Calculations on Na3Pa2TaN6 (#12) with DFT-r2SCAN yield an energy above the ground-state hull of 31 meV atom⁻¹, a cohesive energy of 5.69 eV atom⁻¹, a calculated density of 7.72 g/cc and a ΔH_f (incl. SOC) of -1.313 eV atom⁻¹.
Calculations on CaAl4O7 (C2/c) with DFT-r2SCAN yield a band center of the strongest IR absorption of 762 cm⁻¹, an IR intensity of the most intense mode of 1297 km/mol, a total IR intensity of 7804 km/mol and a maximum polar-mode LO frequency ω_LO of 1007 cm⁻¹.
Calculations on dipotassium monosulfide (#225) with r2SCAN+rVV10 yield a number of 3p electrons per potassium atom in filled states of 6.0, a centroid of the occupied K 3p PDOS (E_VBM = 0) of -13.03 eV, a number of 3p electrons per sulfur atom in filled states of 5.4 and a centroid of the occupied S 3p PDOS (E_VBM = 0) of -0.23 eV.
Calculations on BaRhZn (#129) with DFT-r2SCAN yield a Zn-site V_zz of 5.75 ×10²¹ V/m², a (V_xx − V_yy)/V_zz at the Zn site of 0.00, an unsigned quadrupole coupling constant (QCC) of Zn of 16.9 MHz and a highest Zn NQR frequency of 5.08 MHz.
Calculations on Fe3Co5 (Im-3m) with DFT-r2SCAN yield a bulk modulus B of 202 GPa.
Calculations on forsterite (Mg2SiO4) (Pnma) (at 600 K) with DFT-r2SCAN yield a cubic anharmonic force as a percentage of the harmonic force at classical thermal displacements of 19, a % of heat-carrying phonon scattering from 4ph processes of 8 and a percentage of lattice thermal conductivity from wave-like tunnelling of 15.
Calculations on C12H8O2S (#4) with r2SCAN+rVV10 yield an electron density-of-states effective mass of 11 m_0, a CB effective density of states at 300 K of 9e+20 cm⁻³, an energy separation to the next conduction band of 0.00 eV, a hole eff. mass of 3.7 m_0, a m_h* (DOS) of 5.6 m_0 and a valence band effective density of states N_v at 300 K of 3.3e+20 cm⁻³.
Calculations on Ag5In2Sn2 (#2) with DFT-r2SCAN yield a reflectivity at 450 nm of 79 %, a reflectivity at 550 nm of 80 %, a reflectivity at 633 nm of 78 % and a reflectivity at 650 nm of 78 %.
When Yb2Ti2O7 (Fd-3m) is measured, the ordered moment is 0.95 μB (for Yb, at 0.06 K, by neutron diffraction, on a powder). With r2SCAN0, we obtain for ytterbium dititanate (#227) a spin moment per Yb atom of 0.98 Bohr magnetons.
With r2SCAN+rVV10, we obtain for the (1 1 0) surface of Ga2SnTe (#122) (Ga2SnTe-terminated, with Ga2SnTe beneath) a perpendicular relaxation of the outermost tin atoms away from the slab's central plane of 0.53 Å and a perpendicular relaxation of the outermost tellurium atoms away from the slab's central plane of 0.05 Å.
With r2SCAN+U, we obtain for vanadium(IV) carbonate (#15) an electron density-of-states effective mass of 3.0 m_0, a CB effective density of states at 300 K of 1.3e+20 cm⁻³, a CB1–CB2 separation within the CBM spin channel of 0.16 eV, a separation between the spin-up and spin-down conduction band minima of 0.71 eV, a hole eff. mass of 2.9 m_0 and a m_h* (DOS) of 2.8 m_0.
Calculations on Hf2Ni2AlAs (#122) (-1% axial strain in the [001] direction) with DFT-r2SCAN yield a hole effective mass (harmonic mean over directions) of 0.593 m_0, a ΔE vs. the undeformed cell of 1.114 meV atom⁻¹ and a stress along the uniaxial loading direction (positive for tension) of -2.155 GPa.
With r2SCAN+rVV10 with HSE06 band edges, we obtain for a P-3m1 NiTe2(0001)/P2/c YTaO4(010) stack (remark: this method failed a lab check: a barrier's change between two metals on one substrate) an n-type barrier height of 1.99 eV and a p-type barrier height of 3.65 eV.
Calculations on MgMn2NbO6 (P1) with DFT-r2SCAN yield a bulk modulus B of 157 GPa.
With DFT-PBEsol, we obtain for niobium monotelluride (#187) a lowest zone-center optical phonon frequency (negative if imaginary) of 230.8 cm⁻¹.
As measured, ZrW2O8 (P213) has an optical gap of 4.0 eV (at an unstated temperature) and a band gap of 4.0 eV. With DFT-HSE06, we obtain for zirconium tungstate (#12) a calculated E_g^dir of 4.90 eV, a calculated band gap with SOC of 4.77 eV and a calculated minimum direct band gap with spin-orbit coupling of 4.84 eV.